formula	symmetry	theory	volume per atom [Å³/atom]	experiment
SiSn	R-3m, rhombohedral	GFN1-xTB (tight binding)	26	-
cubic ReO3	-	r2SCAN meta-GGA	13	volume = 13.02 Å³/atom (diffraction)